DFT results

Formula	Space group	measured	Method	Calculated SOC-corrected minimum direct gap [eV]
Ag₂ScAlTe₄	I4̄	-	r²SCAN+rVV10	1.82
foordite tin niobate	-	-	r2SCAN	2.03
ordered Sn₀.₅Ge₀.₅F₃	C2/m	-	r2SCAN	4.96
PaO₂F	P3m1	-	r2SCAN	3.21
RbPtPaSe₃	Cmcm	-	r²SCAN+rVV10	0.48
Tl₂HgSnSe₄	I4̄2m	band gap 1.26 eV	r²SCAN+rVV10	0.72
Ba₂AuPaS₅	Cmc2₁	-	r²SCAN+rVV10	0.44
C₄H₈N₂O₆U	C2/c	-	r²SCAN+rVV10	1.46